Laboratory data

composition & method & volume of the unit cell [Å³] \\
\hline
Cr3Ir (Pm-3n, Z = 2, 298 K, powder X-ray diffractometry) & experiment & 102.6 \\